alpha-LaC2: calculated and measured properties

Entropy at 300 K
- experiment: 17 cal/(mol K) (standard entropy, 298 K)
- experiment: 73 J/(mol K) (standard entropy, tetragonal)
- calculated, PBEsol: 71.34 J/(K mol LaC2)

Volume
- experiment: 16.95 Å³/atom (diffraction)
- calculated, BLYP: 17.97 Å³/atom
- calculated, PET-OMat-S (machine-learned potential): 17.1 Å³/atom
- calculated, r²SCANh: 17.09 Å³/atom
- calculated, SCAN: 17.03 Å³/atom
- calculated, vdW-DF2: 18.29 Å³/atom
- calculated, LDA: 16.12 Å³/atom
- calculated, PBEsol: 16.47 Å³/atom
- calculated, PBE: 17.09 Å³/atom
- calculated, r2SCAN: 17.13 Å³/atom
- calculated, PET-OMAD-S (machine-learned potential): 16.57 Å³/atom
- calculated, MS2: 16.82 Å³/atom
- calculated, PBE0: 16.95 Å³/atom
- calculated, HSE06+D3: 16.38 Å³/atom
- calculated, HSE06: 16.95 Å³/atom

Lattice constant a
- experiment: 3.935 Å (α, tetragonal CaC2 type)
- experiment: 3.935 Å (powder diffraction)
- experiment: 3.932 Å (tetragonal CaC2-type, powder XRD)
- calculated, r²SCAN0: 3.95 Å
- calculated, PBE: 3.95 Å
- calculated, rVV10: 3.975 Å
- calculated, optB86b-vdW: 3.916 Å
- calculated, PBE0: 3.941 Å
- calculated, LDA: 3.859 Å
- calculated, RPBE: 3.992 Å
- calculated, PBEsol: 3.891 Å
- calculated, r²SCAN+D4: 3.939 Å
- calculated, HSE06: 3.935 Å
- calculated, r2SCAN: 3.951 Å
- calculated, revTPSS: 3.924 Å
- calculated, optB88-vdW: 3.941 Å
- calculated, r²SCAN+D3: 3.935 Å